Computed values

When tetragonal ThFe4Al8 in I4/mmm, #139 (double counting: fixed, kelvin: 600) is calculated with PBEsol+DMFT at 600 K with a fixed double counting, paramagnetic, the band gap of the paramagnetic state from DMFT is 0.0 eV, the DMFT mass enhancement 1/Z is 2.79, the linear specific-heat coefficient γ (DMFT, per f.u.) is 136.3 mJ/(mol K²), the largest screened local moment along one axis from paramagnetic DMFT is 1.11 μB and the maximum DMFT instantaneous local moment √⟨m_z²⟩ is 1.99 μB.
We ran PBEsol+DMFT at 600 K with a fixed double counting, paramagnetic on tetragonal Ti2VIn in P4/mmm, #123 and found that its band gap of the paramagnetic state from DMFT is 0.0 eV, its DMFT mass enhancement 1/Z is 1.37, its linear specific-heat coefficient γ (DMFT, per f.u.) is 14.7 mJ/(mol K²), its maximum DMFT instantaneous local moment √⟨m_z²⟩ is 1.97 μB and its largest screened local moment along one axis from paramagnetic DMFT is 0.61 μB.
We ran r2SCAN+DMFT at 600 K with a fixed double counting, paramagnetic on orthorhombic MgMnB4 in Pbam, #55 (double counting: fixed, bands: r2scan, kelvin: 600) and found that its band gap of the paramagnetic state from DMFT is 0.0 eV, its long-time local moment from DMFT is 0.76 μB and its maximum DMFT instantaneous local moment √⟨m_z²⟩ is 1.97 μB.
We ran r2SCAN+DMFT at 600 K with a fixed double counting, paramagnetic on orthorhombic FeCoB2 in Pmc21, #26 and found that its band gap of the paramagnetic state from DMFT is 0.0 eV, its maximum DMFT instantaneous local moment √⟨m_z²⟩ is 1.80 μB and its largest screened local moment along one axis from paramagnetic DMFT is 0.64 μB.
When orthorhombic Cr3GeC in Cmcm, #63 (double counting: fixed, bands: pbesol, kelvin: 600) is calculated with PBEsol+DMFT at 600 K with a fixed double counting, paramagnetic, the band gap of the paramagnetic state from DMFT is 0.0 eV, the DMFT mass enhancement 1/Z is 1.70, the linear specific-heat coefficient γ (DMFT, per f.u.) is 24.2 mJ/(mol K²), the largest screened local moment along one axis from paramagnetic DMFT is 0.80 μB and the maximum DMFT instantaneous local moment √⟨m_z²⟩ is 2.11 μB.
We ran r2SCAN+DMFT at 600 K with a fixed double counting, paramagnetic on cubic ZrNb3Mn4Sb4 in P-43m, #215 (double counting: fixed, bands: r2scan, kelvin: 600) and found that its band gap of the paramagnetic state from DMFT is 0.0 eV, its largest screened local moment along one axis from paramagnetic DMFT is 1.19 μB and its maximum DMFT instantaneous local moment √⟨m_z²⟩ is 2.15 μB.
When cubic Sc2FePt in Fm-3m, #225 (double counting: fixed, bands: pbesol, kelvin: 600) is calculated with PBEsol+DMFT at 600 K with a fixed double counting, paramagnetic, the band gap of the paramagnetic state from DMFT is 0.0 eV, the DMFT mass enhancement 1/Z is 1.50, the linear specific-heat coefficient γ (DMFT, per f.u.) is 5.4 mJ/(mol K²), the largest screened local moment along one axis from paramagnetic DMFT is 0.47 μB and the maximum DMFT instantaneous local moment √⟨m_z²⟩ is 1.75 μB.
We ran PBEsol+DMFT at 600 K with a fixed double counting, paramagnetic on Ti3MnC4 in Cmmm (double counting: fixed, bands: pbesol, kelvin: 600) and found that its band gap of the paramagnetic state from DMFT is 0.0 eV, its largest screened local moment along one axis from paramagnetic DMFT is 1.98 μB and its maximum DMFT instantaneous local moment √⟨m_z²⟩ is 2.56 μB.
When Ti4Mn in R-3c (double counting: fixed, bands: r2scan, kelvin: 600) is calculated with r2SCAN+DMFT at 600 K with a fixed double counting, paramagnetic, the band gap of the paramagnetic state from DMFT is 0.0 eV, the DMFT mass enhancement 1/Z is 1.37, the linear specific-heat coefficient γ (DMFT, per f.u.) is 33.4 mJ/(mol K²), the largest screened local moment along one axis from paramagnetic DMFT is 1.22 μB and the maximum DMFT instantaneous local moment √⟨m_z²⟩ is 2.43 μB.
We ran r2SCAN+DMFT at 600 K with a fixed double counting, paramagnetic on rhombohedral Fe6CoSi in R-3m, #166 (double counting: fixed, kelvin: 600) and found that its band gap of the paramagnetic state from DMFT is 0.0 eV, its largest screened local moment along one axis from paramagnetic DMFT is 2.22 μB and its maximum DMFT instantaneous local moment √⟨m_z²⟩ is 2.55 μB.
When cubic Ni9Rh4In3 in P-43m, #215 (double counting: fixed, bands: r2scan, kelvin: 600) is calculated with r2SCAN+DMFT at 600 K with a fixed double counting, paramagnetic, the band gap of the paramagnetic state from DMFT is 0.0 eV, the largest screened local moment along one axis from paramagnetic DMFT is 0.32 μB and the maximum DMFT instantaneous local moment √⟨m_z²⟩ is 1.16 μB.
We ran r2SCAN+DMFT at 600 K with a fixed double counting, paramagnetic on L12 MnPt3 in Pm-3m and found that its band gap of the paramagnetic state from DMFT is 0.0 eV, its maximum DMFT instantaneous local moment √⟨m_z²⟩ is 4.03 μB and its largest screened local moment along one axis from paramagnetic DMFT is 3.91 μB.
We ran r2SCAN+DMFT at 600 K with a fixed double counting, paramagnetic on Fe in Fm-3m (double counting: fixed, bands: r2scan, kelvin: 600) and found that its band gap of the paramagnetic state from DMFT is 0.0 eV, its largest screened local moment along one axis from paramagnetic DMFT is 1.63 μB and its maximum DMFT instantaneous local moment √⟨m_z²⟩ is 2.32 μB. In experiments on Fe (Im-3m), the band gap is 0 eV (a metal, no gap).
We ran r2SCAN+DMFT at 600 K with a fixed double counting, paramagnetic on orthorhombic BaCoZnAs2 in Imma, #74 (double counting: fixed, bands: r2scan, kelvin: 600) and found that its band gap of the paramagnetic state from DMFT is 0.0 eV, its largest screened local moment along one axis from paramagnetic DMFT is 1.04 μB and its maximum DMFT instantaneous local moment √⟨m_z²⟩ is 1.66 μB.
When rhombohedral V2CS2 in R-3m, #166 (double counting: fixed, bands: r2scan, kelvin: 600) is calculated with r2SCAN+DMFT at 600 K with a fixed double counting, paramagnetic, the band gap of the paramagnetic state from DMFT is 0.0 eV, the DMFT mass enhancement 1/Z is 1.18, the linear specific-heat coefficient γ (DMFT, per f.u.) is 2.9 mJ/(mol K²), the largest screened local moment along one axis from paramagnetic DMFT is 0.10 μB and the maximum DMFT instantaneous local moment √⟨m_z²⟩ is 1.73 μB.
We ran r2SCAN+DMFT at 600 K with a fixed double counting, paramagnetic on Fe2AlB2 in Cmmm (double counting: fixed, bands: r2scan, kelvin: 600) and found that its band gap of the paramagnetic state from DMFT is 0.0 eV, its largest screened local moment along one axis from paramagnetic DMFT is 0.61 μB and its maximum DMFT instantaneous local moment √⟨m_z²⟩ is 1.74 μB. Measurements on Fe2AlB2 (Cmmm) find a band gap of 0 eV (metallic, no gap).
When rhombohedral Zr3NbC4 in R-3m, #166 is calculated with r2SCAN+DMFT at 600 K with a fixed double counting, paramagnetic, the band gap of the paramagnetic state from DMFT is 0.0 eV, the DMFT mass enhancement 1/Z is 1.02 and the DMFT instantaneous local magnetic moment is 1.639 μB.
We ran r2SCAN+DMFT at 600 K with a fixed double counting, paramagnetic on tetragonal Ca2NiCoN2 in P42/mcm, #132 (double counting: fixed, bands: r2scan, kelvin: 600) and found that its band gap of the paramagnetic state from DMFT is 0.0 eV, its largest screened local moment along one axis from paramagnetic DMFT is 1.30 μB and its maximum DMFT instantaneous local moment √⟨m_z²⟩ is 1.73 μB.
We ran PBEsol+DMFT at 600 K with a fixed double counting, paramagnetic on tetragonal LaFeGeH in P4/nmm, #129 (double counting: fixed, bands: pbesol, kelvin: 600) and found that its band gap of the paramagnetic state from DMFT is 0.0 eV, its DMFT mass enhancement 1/Z is 1.97, its linear specific-heat coefficient γ (DMFT, per f.u.) is 12.8 mJ/(mol K²), its largest screened local moment along one axis from paramagnetic DMFT is 0.89 μB and its maximum DMFT instantaneous local moment √⟨m_z²⟩ is 1.96 μB.
When orthorhombic LuMgCo2 in Pmma, #51 (double counting: fixed, bands: pbesol, kelvin: 600) is calculated with PBEsol+DMFT at 600 K with a fixed double counting, paramagnetic, the band gap of the paramagnetic state from DMFT is 0.0 eV, the DMFT mass enhancement 1/Z is 2.13, the linear specific-heat coefficient γ (DMFT, per f.u.) is 56.8 mJ/(mol K²), the largest screened local moment along one axis from paramagnetic DMFT is 0.78 μB and the maximum DMFT instantaneous local moment √⟨m_z²⟩ is 1.57 μB.
When Nb5Fe3 in Im-3m (double counting: fixed, bands: pbesol, kelvin: 600) is calculated with PBEsol+DMFT at 600 K with a fixed double counting, paramagnetic, the band gap of the paramagnetic state from DMFT is 0.0 eV, the DMFT mass enhancement 1/Z is 2.07, the linear specific-heat coefficient γ (DMFT, per f.u.) is 43.3 mJ/(mol K²), the largest screened local moment along one axis from paramagnetic DMFT is 0.81 μB and the maximum DMFT instantaneous local moment √⟨m_z²⟩ is 1.92 μB.
We ran PBEsol+DMFT at 600 K with a fixed double counting, paramagnetic on cubic NiPd3 in Pm-3m, #221 and found that its band gap of the paramagnetic state from DMFT is 0.0 eV, its maximum DMFT instantaneous local moment √⟨m_z²⟩ is 1.07 μB and its largest screened local moment along one axis from paramagnetic DMFT is 0.73 μB.
We ran PBEsol+DMFT at 600 K with a fixed double counting, paramagnetic on orthorhombic HfZr2Ni in Cmcm, #63 and found that its band gap of the paramagnetic state from DMFT is 0.0 eV, its DMFT mass enhancement 1/Z is 1.02, its linear specific-heat coefficient γ (DMFT, per f.u.) is 11.4 mJ/(mol K²), its maximum DMFT instantaneous local moment √⟨m_z²⟩ is 1.05 μB and its largest screened local moment along one axis from paramagnetic DMFT is 0.02 μB.
We ran PBEsol+DMFT at 600 K with a fixed double counting, paramagnetic on cubic Ti4Cu2O in Fd-3m, #227 and found that its band gap of the paramagnetic state from DMFT is 0.0 eV, its DMFT mass enhancement 1/Z is 1.50, its linear specific-heat coefficient γ (DMFT, per f.u.) is 38.0 mJ/(mol K²), its DMFT instantaneous local magnetic moment is 1.68 μB and its long-time local moment from DMFT is 0.41 μB.